Computed values

With DFT (r2SCAN), we obtain for tetragonal PtTiO4 (space group I4_1md, #109) (at 300 K) a median MFP of heat-carrying phonons of 57 nm, a median group speed of heat-conducting phonon modes of 3.4 km/s and a median relaxation time of heat-carrying phonons of 15 ps.
With DFT (r2SCAN), we obtain for the (010) surface of BaNiSi2 (space group Pmmn) (ending in Si over BaNi) an outward relaxation of surface Si atoms relative to the slab center of -0.24 Å.
With DFT (r2SCAN), we obtain for monoclinic Cs3GaGe2O7 (space group C2/c, #15) a Ge 4s orbital occupancy per atom of 0.6, a VBM-referenced center of mass of the occupied Ge 4s partial DOS of -6.89 eV, a Ge 4p orbital occupancy per atom of 1.0, a VBM-referenced center of mass of the occupied Ge 4p partial DOS of -3.66 eV, an O 2p orbital occupancy per atom of 5.1 and a VBM-referenced center of mass of the occupied O 2p partial DOS of -1.87 eV.
With r²SCAN+D3, we obtain for 6H-Ba3ZnSb2O9 (remark: of the electrons alone, at long wavelengths) a real part of the refractive index of 1.99 and an optical birefringence of 0.0310.
Calculations on amorphous 25.4In2O3–50.7ZnO–23.9Ga2O3 (mol%) with r²SCAN with HSE06's shift (remark: a learned potential made the glass) yield a n at 633 nm of 2.033.
In experiments on MgO (Fm-3m), the volume is 9.35 Å³/atom (300 K, diffraction). With rev-vdW-DF2, we obtain for MgO (space group Fm-3m) an atomic volume of 9.4 Å³/atom.
With hybrid DFT (HSE06), we obtain for monoclinic In4Ga2AlAs7 (space group C2, #5) (-0.8% biaxial strain in the (001) plane) a theoretical VBM–CBM gap of 0.98 eV.
With DFT (r2SCAN), we obtain for cubic YAu2Cd (space group Fm-3m, #225) an imaginary dielectric function ε2 (interband only) at 0.5 eV of 84, an imaginary dielectric function ε2 (interband only) at 0.75 eV of 49, an imaginary dielectric function ε2 (interband only) at 1 eV of 32, an imaginary dielectric function ε2 (interband only) at 1.25 eV of 18, an imaginary dielectric function ε2 (interband only) at 1.5 eV of 10 and an imaginary dielectric function ε2 (interband only) at 2 eV of 5.6.
Calculations on orthorhombic NaCd2InSe2S2 (space group Fmm2, #42) with r²SCAN+D4 yield an electron band mass of 0.18 mₑ.
With DFT-PBEsol, we obtain for tetragonal Sr2Zn (space group I4/mcm, #140) a bulk modulus B0 of 20 GPa.
With hybrid DFT (HSE06), we obtain for rhombohedral Cs2CaPd3F12 (space group R-3m, #166) a theoretical VBM–CBM gap of 0.00 eV.
With DD-RSH-CAM with spin-orbit coupling, we obtain for tetragonal CdZnGe2N4 (space group I-4, #82) a theoretical VBM–CBM gap of 2.80 eV.
With DFT-PBEsol, we obtain for InNiSn (space group F-43m) a bulk modulus B0 of 94 GPa.
With r²SCAN+rVV10, we obtain for orthorhombic CsAuNpTe3 (space group Cmcm, #63) a shortest Au–Te distance of 2.74 Å, a shortest Np–Te distance of 3.04 Å and a shortest Cs–Te distance of 3.81 Å.
With DFT (r2SCAN), we obtain for tetragonal ScTiCo (space group P4/nmm, #129) a shortest Ti–Co distance of 2.41 Å and a shortest Sc–Co distance of 2.53 Å.
With DFT (r2SCAN), we obtain for hexagonal ScNi2Ga (space group P6_3/mmc, #194) a scandium 3d density of states at the Fermi energy per eV per scandium atom of 0.74, a nickel 3d density of states at the Fermi energy per eV per nickel atom of 0.46, a gallium 4s density of states at the Fermi energy per eV per gallium atom of 0.033 and a gallium 4p density of states at the Fermi energy per eV per gallium atom of 0.71.